Cu3NiLa2 (space group Imm2, no. 44), double counting: fixed, bands: r2scan, kelvin: 600
functional: r2SCAN+DMFT at 600 K with a fixed double counting, paramagnetic
theoretical paramagnetic-phase band gap from dynamical mean-field theory: 0.0 eV
ratio of the DMFT effective mass to the band mass: 1.05
largest screened local moment along one axis from paramagnetic DMFT: 0.05 Bohr magnetons
largest equal-time local moment along one axis in DMFT: 0.95 Bohr magnetons

MAB phase AlMn2B2 (space group Cmmm, no. 65), j: 1.15, double counting: fixed, bands: r2scan, kelvin: 600
functional: r2SCAN+DMFT at 600 K with J = 1.15 eV and a fixed double counting, paramagnetic
theoretical paramagnetic-phase band gap from dynamical mean-field theory: 0.0 eV
largest screened local moment along one axis from paramagnetic DMFT: 1.46 Bohr magnetons
largest equal-time local moment along one axis in DMFT: 2.45 Bohr magnetons
measured: AlMn2B2 (Cmmm): band gap 0 eV (metallic, no gap)

TaCoTe2 (space group P2_1/c, no. 14)
functional: PBEsol+DMFT at 600 K with a fixed double counting, paramagnetic
theoretical paramagnetic-phase band gap from dynamical mean-field theory: 0.0 eV
ratio of the DMFT effective mass to the band mass: 1.30
coefficient of the T-linear electronic heat capacity per formula unit in DMFT: 7.3 mJ/(mol K²)
largest equal-time local moment along one axis in DMFT: 1.42 Bohr magnetons
largest screened local moment along one axis from paramagnetic DMFT: 0.20 Bohr magnetons

CoFe7 (space group Im-3m, no. 229), double counting: fixed, kelvin: 600
functional: r2SCAN+DMFT at 600 K with a fixed double counting, paramagnetic
theoretical paramagnetic-phase band gap from dynamical mean-field theory: 0.0 eV

Mn7Nb2Hf4 (space group R-3m, no. 166), double counting: fixed, bands: r2scan, kelvin: 600
functional: r2SCAN+DMFT at 600 K with a fixed double counting, paramagnetic
theoretical paramagnetic-phase band gap from dynamical mean-field theory: 0.0 eV
largest screened local moment along one axis from paramagnetic DMFT: 1.00 Bohr magnetons
largest equal-time local moment along one axis in DMFT: 2.31 Bohr magnetons

Pd2Co3V (space group P-62m, no. 189), j: 0.0, double counting: fixed, bands: pbesol, kelvin: 600
functional: PBEsol+DMFT at 600 K with J = 0 eV and a fixed double counting, paramagnetic
theoretical paramagnetic-phase band gap from dynamical mean-field theory: 0.0 eV
ratio of the DMFT effective mass to the band mass: 1.53
coefficient of the T-linear electronic heat capacity per formula unit in DMFT: 31.3 mJ/(mol K²)
largest screened local moment along one axis from paramagnetic DMFT: 0.23 Bohr magnetons
largest equal-time local moment along one axis in DMFT: 1.59 Bohr magnetons